Measurements on LiMnO2 (Pmmn) find an ordered moment of 3.69 μB (for Mn, at 11 K, by neutron diffraction, on a powder). According to MS-PBEl, monoclinic LiMnO₂ (space group C2/m, no. 12) (remark: not the ground state) has a largest spin moment on one atom of 3.657 μB. At the PET-OMat-S (machine-learned potential) level, AsCa₂MgP (space group Cmc2₁, no. 36) ((010)-plane biaxial strain: +1.6%) shows an energy relative to the unstrained cell of 3.574 meV/atom and a mean in-plane stress, positive in tension of 1.414 GPa. At the r2SCAN+rVV10 level, Pnma Pt3Ge2(100) on R-3m BaGeF6(10-10) shows a shortest distance across of 2.63 Å and an interface dipole of 0.29 eV. At the r²SCAN level, the (100) surface of PtO (space group P42/mmc) (ending in half a plane of PtO2 over Pt) shows a tensile surface stress averaged over directions of 2.2 N/m. At the r²SCAN level, MgNi2Si2 (space group I4/mmm) shows a nearest neighbours (Ni–Si) of 2.26 Å and a nearest neighbours (Mg–Si) of 2.94 Å. According to r2SCAN+rVV10, the strontium tin telluride Sr₄SnTe₅ (space group I4, no. 79) (calculated at 300 K) has a lattice thermal conductivity (a) of 2.9 W/(m K), a lattice thermal conductivity (b) of 2.9 W/(m K) and a lattice thermal conductivity (c) of 3.4 W/(m K). According to r2SCAN+U, the iron ruthenium oxide FeRuO₄ (space group P2₁/c, no. 14) (calculated at 300 K) has a frequency below which heat is carried in 100 nm grains (50%) of 116 cm-1 and a frequency below which heat is carried in 100 nm grains (90%) of 238 cm-1. According to r²SCAN, RhCoPt2 (space group R-3m) has a magnetic moment of 0.9 μB per atom. According to r2SCAN+U, pyrochlore Mn₂O₇Sc₂ has a magnetic moment of 0.5 μB per atom. At the HSE06 level, the calcium iron ruthenium selenide Ca₃FeRuSe₈ (space group R3m, no. 160) shows a magnetic moment of 0.3 μB per atom. According to r²SCAN, the barium ruthenium oxide Ba₄Ru₃O₁₀ (space group Cmce, no. 64) has a distance to the next valence band of its spin of 0.00 eV. According to r²SCAN, the niobium tin carbide Nb₃SnC₂ (space group P6₃/mmc, no. 194) has a volume of 14 Å³ per atom. According to r2SCAN+rVV10 with HSE06 band edges, the 2D heterostructure Mo₀.₇₅W₀.₂₅Te₂/MoSTe (remark: this method failed a lab check: barrier for holes) has a hole barrier from the lower sheet into the upper of 0.219 eV. At the r²SCAN level, the Hf-Cu-Zn-Al compound Hf₂Cu₄ZnAl (space group P-3m1, no. 164) shows an interband ε2 (0.5 eV) of 43, an interband ε2 (0.75 eV) of 31, an interband ε2 (1 eV) of 28, an interband ε2 (1.25 eV) of 22, an interband ε2 (1.5 eV) of 20 and an interband ε2 (2 eV) of 17. According to r2SCAN+rVV10, TlYS2 (space group R-3m) has a bulk over shear modulus of 1.75, a longitudinal sound speed of 4.01 km/s, a transverse sound speed of 2.28 km/s, a mean sound speed of 2.54 km/s, a Debye temperature of 256 K and a minimum lattice thermal conductivity of 0.55 W/(m K). At the TASK level, Ca5Si2N6 (space group C2/c) shows a calculated excess of the least direct gap over the band gap in TASK of 0.00 eV.